First-principles data

Within r²SCAN, Lu4Rh7Ge6 in Im-3m is found to have a density of 10.94 g/cm³, an energy above competing phases of -75 meV/atom, a cohesive energy of 5.63 eV/atom and a states at Fermi level of 0.44 per eV per atom.
Within r²SCAN+rVV10, LiCl5 in Cm, no. 8 is found to have a formation energy of -0.8 eV per atom.
Within LDA, MoSeTe in P3m1, no. 156 (in the MnSeTe lattice) is found to have a density of states within about 0.2 eV of the Fermi level of 0.434 states/eV per atom and a mean Fermi velocity of 3.357 10⁵ m/s.
Within HSE06, a (110) slab of SnIn2Se in I-42d, no. 122 (film 4.5 angstroms in thickness) is found to have a calculated band gap of 1.6 eV.
La2IrSi in Amm2 was studied in r²SCAN, where its states at the Fermi level equals 0.85 per eV per atom.
BaBePO4F in Cc, no. 9 (T/K = 600) was studied in r²SCAN, where its median free path (heat carriers) equals 2.2 nm, its median speed (heat carriers) equals 2.0 km/s and its median lifetime (heat carriers) equals 1.4 ps.
Within r²SCAN+rVV10, SnSb2Se3S in P21/m is found to have a volume of 27 Å³ per atom.
Within r²SCAN, NbInF6 in R-3, no. 148 (remark: has imaginary modes) is found to have a most imaginary phonon frequency of -23 cm-1, a highest phonon frequency of 695 cm-1 and a highest longitudinal phonon frequency at gamma of 695 cm-1.
A (010) slab of Sc4P3Se in Cmmm, no. 65 was studied in RPBE, where its adsorption energy of whole N2 in RPBE equals -0.07 eV.
Cs2AuPS4 in Pbcm was studied in r²SCAN+rVV10, where its mean Bader charge (Cs) equals 0.83 e, its mean Bader charge (Au) equals 0.07 e, its mean Bader charge (P) equals 1.59 e and its mean Bader charge (S) equals -0.83 e.
Within r²SCAN, HgNaFr2F6 in Fm-3m, no. 225 is found to have a calculated whole band gap of the insulating spin of 4.61 eV.
O on Te's site in InGa2Te3 in C2/m (site 4i at 0.47 0 0.68, in the growth that favours it most) was studied in r²SCAN+rVV10 with HSE06 band edges (remark: further charges may be stable), where its formation energy with Fermi level in mid gap equals 1.38 eV.
Au2PdLa2 in C2/m, no. 12 was studied in r²SCAN, where its states at the Fermi level equals 0.56 per eV per atom.
Zn3CuBa2 in Fmmm, no. 69 was studied in r²SCAN, where its mean Bader basin volume (Ba) equals 29.6 Å³, its mean Bader basin volume (Cu) equals 25.3 Å³ and its mean Bader basin volume (Zn) equals 26.5 Å³.
CoMo2TiP4 in P-3m1, no. 164 was studied in r²SCAN, where its field gradient Vzz (Ti) equals -1.21 ×10²¹ V/m², its field gradient's asymmetry (Ti) equals 0.00, its quadrupole coupling size (Ti) equals 7.24 MHz, its highest NQR line (Ti) equals 1.55 MHz, its field gradient Vzz (Mo) equals -5.07 ×10²¹ V/m² and its field gradient's asymmetry (Mo) equals 0.00.
Ru4TiSi3 in Pmmm, no. 47 was studied in r²SCAN, where its interband ε2 (0.5 eV) equals 16, its interband ε2 (0.75 eV) equals 11, its interband ε2 (1 eV) equals 18, its interband ε2 (1.25 eV) equals 18, its interband ε2 (1.5 eV) equals 18 and its interband ε2 (2 eV) equals 19.
PdMn in P4/mmm, no. 123 (at 3 GPa) was studied in PBEsol (remark: not the ground state), where its volume equals 14 Å³ per atom. Measurements on PdMn (P4/mmm) at ambient pressure find a volume of 14.84 Å³/atom (diffraction).
Substitutional In on the Hg site in Hg2P2O7·2H2O in P-1, no. 2 (crystallographic site 2i, (x, y, z) = (0.26, 0.64, 0.26)) was studied in r²SCAN with HSE06 band edges (remark: further charges may be stable), where its unpaired electrons (charge +1) equals 0.00 and its unpaired electrons (charge 0) equals 1.
Ta6CoSn2 in P-62m was studied in r²SCAN, where its nearest neighbours (Ta–Co) equals 2.47 Å and its nearest neighbours (Ta–Sn) equals 2.86 Å.
ScO in Pmmn, no. 59 was studied in r²SCAN, where its elastic constant (C11) equals 225 GPa, its elastic constant (C12) equals 76.0 GPa, its elastic constant (C13) equals 105 GPa, its elastic constant (C22) equals 244 GPa, its elastic constant (C23) equals 89.0 GPa and its elastic constant (C33) equals 207 GPa.
The (Al_Ti + Ti_Al) defect complex in TiAl4O8 in C2/m, no. 12 (charge: 0) was studied in r²SCAN, where its energy to exchange two nearby atoms equals 0.23 eV.
Within PBEsol, CdHgSTe in Pmm2 (-0.8% biaxial strain in the (001) plane) is found to have an energy relative to the unstrained cell of 0.508 meV/atom and a mean in-plane stress, positive in tension of -0.348 GPa.
Ba4SbBr3 in P2/c, no. 13 was studied in r²SCAN+rVV10, where its field gradient Vzz (Sb) equals -2.13 ×10²¹ V/m², its field gradient's asymmetry (Sb) equals 0.61, its quadrupole coupling size (Sb) equals 28.0 MHz and its highest NQR line (Sb) equals 7.89 MHz.
Hg3(AsO4)2 in Cmce was studied in HSE06, where its net magnetic moment equals 0.0 μB per atom.
Within SevenNet-0 (machine-learned potential), CuCo3Mo3 in R3m, no. 160 is found to have a formation energy of 0.2 eV per atom.
Al2Ga4Y3 in C2/m, no. 12 was studied in r²SCAN, where its elastic constant (C46) equals -3.8 GPa.
MgCaLi2Br4Cl2 in P1, no. 1 ([010] axis strained uniaxially by -1%) was studied in r²SCAN (remark: without LO-TO splitting), where its highest zone-center phonon frequency equals 294 cm⁻¹.
Within HSE06 + spin-orbit coupling, p-type transport in Ca6Ge2O in Fm-3m, no. 225 is found to have a Seebeck coefficient at 600 K (doping 1e+18 per cm³) of 697 μV/K, a Seebeck coefficient at 600 K (doping 1e+19 per cm³) of 525 μV/K, a Seebeck coefficient at 600 K (doping 1e+20 per cm³) of 330 μV/K and a Seebeck coefficient at 600 K (doping 1e+21 per cm³) of 157 μV/K.
Within HSE06, substitutional Mg on the Si site next to substitutional S on the O site in alpha-quartz SiO2 (remark: Mg_Si–S_O(+3) has rearranged away from the named sites; Mg_Si–S_O(+3) may not be converged; the host may rearrange around Mg_Si–S_O(+3); shallow levels aren't counted) is found to have a highest stable charge of 3 e.
CuPdGe in C2/m, no. 12 was studied in r²SCAN (remark: metallic, and in good metals electrons carry most of the heat), where its bulk over shear modulus equals 3.91, its longitudinal sound speed equals 4.36 km/s, its transverse sound speed equals 1.91 km/s, its mean sound speed equals 2.15 km/s, its Debye temperature equals 263 K and its minimum lattice thermal conductivity equals 0.77 W/(m K).
Sr3P2F in C2/c, no. 15 was studied in r²SCAN, where its r2SCAN gap without the coupling equals 1.63 eV.
Within r²SCAN+rVV10, Pb2BaRb2S4 in C2/m, no. 12 is found to have an energy above hull of 45 meV/atom, a cohesive energy of 3.73 eV/atom, a density of 4.85 g/cm³ and a formation energy with spin-orbit coupling of -1.214 eV/atom.